Reported measurements

## EuSc3B4O12 (C2/c, Z = 4, 293 K, diffraction)
Lab-measured results
volume of the unit cell: 874.1 Å³

## NaH (cubic rock salt, Fm-3m, 8 atoms per cell, 300 K, synchrotron powder X-ray diffraction)
Lab-measured results
volume of the unit cell: 116.4 Å³

## NiZn (β, B2, Pm-3m, 2 atoms per cell)
Lab-measured results
volume of the unit cell: 24.6 Å³

## Rb2UF6 (Cmcm, Z = 4, diffraction)
Lab-measured results
volume of the unit cell: 637.2 Å³

## PuOs2 (MgZn2 type, P63/mmc, 12 atoms per cell)
Lab-measured results
volume of the unit cell: 214.2 Å³

## TbCo2Ge2 (ThCr2Si2 type, I4/mmm, 10 atoms per cell, powder)
Lab-measured results
volume of the unit cell: 159.7 Å³

## Ta5Ge3 (α, tetragonal, I4/mcm, 32 atoms per cell)
Lab-measured results
volume of the unit cell: 523.2 Å³

## C10H8Cl2CuN2 (C2/c, Z = 4, 293 K, diffraction)
Lab-measured results
volume of the unit cell: 1021 Å³

## K2ReBr6 (K2PtCl6 type, Fm-3m, Z = 4, X-ray powder diffraction)
Lab-measured results
volume of the unit cell: 1121 Å³

## PrFe4P12 (Im-3, 34 atoms per cell, single crystal, 300 K, synchrotron X-ray azimuthal scan)
Lab-measured results
volume of the unit cell: 476.7 Å³

## MnFeAs (P4/nmm, 6 atoms per cell, diffraction)
Lab-measured results
volume of the unit cell: 83.98 Å³

## K2MgH12S2O14 (P21/c, 62 atoms per cell, diffraction)
Lab-measured results
volume of the unit cell: 660.4 Å³

## Co2Ge3Te3 (rhombohedral, R-3, hexagonal axes, Z = 12, 293 K, hexagonal setting)
Lab-measured results
volume of the unit cell: 1987 Å³

## CBrF3 (P21/c, 20 atoms per cell, 2 K, diffraction)
Lab-measured results
volume of the unit cell: 352.7 Å³

## ThSe (rock-salt, Fm-3m, Z = 4)
Lab-measured results
volume of the unit cell: 202.3 Å³

## GaH9C2N2 (Cc, Z = 8, 173 K, diffraction)
Lab-measured results
volume of the unit cell: 1084 Å³

## TbZn2 (Imma, Z = 4, diffraction)
Lab-measured results
volume of the unit cell: 243.7 Å³

## C2H2ON4 (P21/c, 36 atoms per cell, 153 K, diffraction)
Lab-measured results
volume of the unit cell: 361.2 Å³

## RbNa8Ga3As6 (Pnma, Z = 4, 200 K, diffraction)
Lab-measured results
volume of the unit cell: 1845 Å³

## CsCaF3 (cubic perovskite, Pm-3m, Z = 1)
Lab-measured results
volume of the unit cell: 92.59 Å³

## LiCl (NaCl structure, Fm-3m, Z = 4, 298 K)
Lab-measured results
volume of the unit cell: 135.8 Å³

## C17H13 (P-1, Z = 2, 293 K, diffraction)
Lab-measured results
volume of the unit cell: 611 Å³

## Ga4GePb4S12 (P-421c, 42 atoms per cell, 293 K, diffraction)
Lab-measured results
volume of the unit cell: 984.1 Å³

## FeH20S2N2O14 (P21/c, Z = 2, diffraction)
Lab-measured results
volume of the unit cell: 686.7 Å³